Q: What does r2SCAN+U give for monoclinic TlCo(SO4)2 (C2/m)?
A: The a-axis electron effective mass is 3.2 m₀ and the effective mass of electrons along the crystallographic b axis is 6.4 m₀.

In the lab, VSi2 (P6422) shows a shear modulus of 147.9 GPa (single crystal, Hill average of measured single-crystal elastic constants) and a Young's modulus of 331 GPa.
Task: estimate the PBEsol result for hexagonal vanadium disilicide.
Answer: shear modulus G 156 GPa and Young's modulus 367 GPa

Q: What does r2SCAN give for tetragonal Pd5ZnIn4 (P4/mmm)?
A: The Bader volume averaged over Pd sites is 18.2 Å³, the Bader volume averaged over Zn sites is 12.0 Å³ and the Bader volume averaged over In sites is 16.1 Å³.

Task: estimate the r2SCAN result for monoclinic Sc2Au6In (C2/m).
Answer: number of electrons in occupied 3d states per Sc atom 1.9, centroid of the occupied Sc 3d PDOS (EF = 0) -2.58 eV, number of electrons in occupied 5d states per Au atom 9.6, centroid of the occupied Au 5d PDOS (EF = 0) -4.80 eV, number of electrons in occupied 5s states per In atom 1.3 and centroid of the occupied In 5s PDOS (EF = 0) -6.13 eV

Task: estimate the r2SCAN+U+rVV10 result for trigonal Rb2LiCrBr6 (P-3m1).
Answer: magnetization M 0.00 Bohr magnetons per atom

Task: estimate the r2SCAN result for orthorhombic Ti3Ta2Nb7 (Immm).
Answer: hyperbolic bandwidth 0.00 eV and average interband contribution to Im(ε) in the 800–2500 nm range 51

Task: estimate the r2SCAN result for tetragonal Y4MgS5 (I4/m).
Answer: visible transmittance T_vis at a film thickness of 10 nm 72 %, hyperbolic bandwidth 0.00 eV and average interband contribution to Im(ε) in the 800–2500 nm range 23

Task: estimate the r2SCAN result for a neutral missing Mo atom (V_Mo) (site 5 of 5) in orthorhombic Mo12PtSi3 (Pmmm) (32 atoms/cell).
Answer: electronic density of states near the Fermi level (within about 0.4 eV) 0.583 states/eV per atom

Task: estimate the DD-RSH-CAM result for a missing Se atom (V_Se) in monoclinic AgCdInSe3 (Cm) (2a (0.5, 0, 0.25)).
Answer: charge-state transition level (0/2+) referenced to the VBM 0.50 eV and charge-state transition level (0/2+) under the CBM 0.60 eV

Task: estimate the r2SCAN+rVV10 result for monoclinic osmium tetroxide (C2/c).
Answer: first-neighbor distance r(Os–O) 1.70 angstrom

Task: estimate the HSE06 result for rhombohedral SrGaPO (R3m).
Answer: theoretical Eg 2.62 eV

Q: What does r2SCAN give for tetragonal FeAlSi (P4/nmm)?
A: The maximum local magnetic moment is 1.36 μ_B, the saturation magnetisation μ_0M_s is 0.00 T, the magnitude of the spin polarization at the Fermi level is 0.00 % and the energy by which FM order is favored over the best competing order is -15 meV per magnetic atom.